Measurements on Na2NbF6 (trirutile, P42/mnm, 18 atoms per cell, powder) yield a unit-cell volume of 261.3 Å³.
Measurements on Ag3SNO3 (P213, 32 atoms per cell, diffraction) yield a unit-cell volume of 498.5 Å³.
Measurements on Cs2NaYBr6 (Fm-3m, 40 atoms per cell) yield a unit-cell volume of 1443 Å³.
Measurements on In (I4/mmm, 2 atoms per cell, diffraction) yield a unit-cell volume of 52.04 Å³.
By experiment, one obtains for C5H11O5NS (P-1, 46 atoms per cell, 115 K, diffraction) a unit-cell volume of 404.7 Å³.
By experiment, one obtains for TbSi2Rh2 (I4/mmm, Z = 2, diffraction) a unit-cell volume of 162.2 Å³.
By experiment, one obtains for FeSi2 (Cmce, Z = 16, 300 K, neutron powder diffraction) a unit-cell volume of 603.4 Å³.
By experiment, one obtains for Be3N2 (D5_3, Ia-3, 80 atoms per cell) a unit-cell volume of 538.2 Å³.
By experiment, one obtains for CaCu3Ti4O12 (Im-3, 40 atoms per cell, polycrystal, X-ray diffraction) a unit-cell volume of 403.6 Å³.
Measurements on BeMo3 (A15, Pm-3n, Z = 2) yield a unit-cell volume of 116.9 Å³.
Measurements on FeCr2S4 (spinel, Fd-3m, Z = 8) yield a unit-cell volume of 998.5 Å³.
By experiment, one obtains for YbNi5 (P6/mmm, Z = 1, experimental value quoted from Buschow) a unit-cell volume of 80.47 Å³.
Measurements on Mn (α, I-43m, 58 atoms per cell) yield a unit-cell volume of 705 Å³.
By experiment, one obtains for Lu (hexagonal, P63/mmc, 2 atoms per cell) a unit-cell volume of 59.08 Å³.
Measurements on C9H10Cl2CuN2 (P-1, 48 atoms per cell, 298 K, diffraction) yield a unit-cell volume of 586.4 Å³.
By experiment, one obtains for BaTiO3 (R3m, hexagonal axes, Z = 3, diffraction) a unit-cell volume of 192.5 Å³.
Measurements on CeMn2Si2 (ThCr2Si2 type, I4/mmm, Z = 2, powder, X-ray diffraction) yield a unit-cell volume of 169.2 Å³.
Measurements on Bi2BaNb2O9 (Aurivillius, tetragonal, I4/mmm, 28 atoms per cell) yield a unit-cell volume of 397.8 Å³.
By experiment, one obtains for EuH9C5N2O8 (C2221, Z = 4, 296 K, diffraction) a unit-cell volume of 1075 Å³.
By experiment, one obtains for Th2Au (C16, I4/mcm, 12 atoms per cell) a unit-cell volume of 333.5 Å³.
Measurements on TiC (Fm-3m, Z = 4, X-ray diffraction) yield a unit-cell volume of 80.85 Å³.
Measurements on FeSe (tetragonal, P4/nmm, 4 atoms per cell) yield a unit-cell volume of 78.22 Å³.
Measurements on UAl2 (face-centered cubic, Fd-3m, 24 atoms per cell, X-ray diffraction) yield a unit-cell volume of 473.6 Å³.
By experiment, one obtains for CoFeCrGe (F-43m, Z = 4, 295 K, X-ray diffraction) a unit-cell volume of 192.1 Å³.